Calculated properties

crystal  symmetry  case  lab value  method  remark  computed band gap [eV]
Y$_6$Rh$_5$Au  Cmmm  -  -  r2SCAN  -  0.0
Ca$_3$Al  P4/mmm  using the Ca$_3$Mg cell parameters  -  HISS  -  0.0
Cd2UO5  C2/c  -  -  HSE06  -  3.9
FrK$_2$TaPo$_4$  I$\bar{4}$2m  -  -  HSE06  -  1.6
Ti2(SO4)3  P-1  -  -  HSE06  -  2.9
Ti$_{0.375}$V$_{0.625}$O$_2$  Pmma  disordered solid solution  -  HSE06  The cell didn't keep the structure that is given, since the atoms of one kind of site moved 0.15 Å together, so its values are those of a distorted form  2.1
dhcp Pd  P63/mmc  +0.8% uniaxial strain along [11-20]  unstrained Pd (Fm-3m): band gap = 0 eV (a metal, no gap)  HSE06  -  0.0
HgBeZn2S2Se2  P2  -  -  evGW@r2SCAN  -  2.4
Pb2SeS  R-3m  1 + 1 superlattice  PbS0.5Se0.5 (alloy, Fm-3m): band gap = 0.33 eV (300 K)  B3LYP  -  1.5
CuIn0.875Ga0.125Se2  I-42d  random alloy  -  HSE06  -  0.8
zinc-blende GaSb  F-43m  +0.8% biaxial strain in the (111) plane  unstrained GaSb (sphalerite, F-43m): band gap = 0.68 eV (298 K)  optB86b-vdW  -  0.0
warwickite-type MgGaO(BO$_3$)  -  -  -  HSE06  -  5.3
triclinic TlUH2Cl8  P-1, No. 2  -  -  HSE06  -  3.4
Tl2SnTeO6  P-31c  -  -  r2SCAN+rVV10  -  2.5
Cs2PbZn2Se4  C2/m  -  -  HSE06  -  2.1
NaErS$_2$  R$\bar{3}$m  -  -  HSE06  4f levels left out  3.2
CaScInTeSe$_6$  C2  -  -  r2SCAN+rVV10  -  1.2
KNa$_2$PuCl$_6$  R3  -  -  r2SCAN+rVV10  -  1.1
C20H24N4O6  P-1  -  -  HSE06  -  4.4
Ag$_2$PbHgBr$_6$  R3  -  -  HSE06  -  2.4
C$_7$H$_{10}$O$_5$  P2$_1$  at 1.5 GPa  -  HSE06+D3(BJ)  -  6.2
Ga$_4$N$_3$As  P3m1  (10$\bar{1}$0) biaxial strain, ε = +3%  -  HSE06  -  0.0
GaS  R-3m  -  GaS (3-layer polytype, R-3m): band gap = 2.55 eV (film, room-temperature photoluminescence)  vdW-DF  -  1.8
Li$_2$MnHfO$_4$  I$\bar{4}$m2  -  -  HSE06  -  3.5
ZrNi2In5  I4/mmm  +1% biaxial strain in the (001) plane  -  LAK  -  0.0
Nb$_4$AuZnC$_2$  P$\bar{6}$m2  -  -  r2SCAN  -  0.0
Zr$_2$BN  Cmcm  -  -  HSE06  -  0.0
ordered Cd$_{0.25}$Mg$_{0.75}$S$_{0.625}$Te$_{0.375}$  P3m1  (0001) biaxial strain, ε = -1%  -  optB88-vdW  -  0.6
Ba$_4$BiNSe  I4mm  -  -  HSE06  -  1.1
LuScO$_3$  R$\bar{3}$  -  -  HSE06  -  6.4
MoSeTe  R3m  (0001) biaxial strain, ε = -3%  -  HSE12  -  1.5
LiVO(PO4)  Pnma  -  -  r2SCAN+U  -  1.8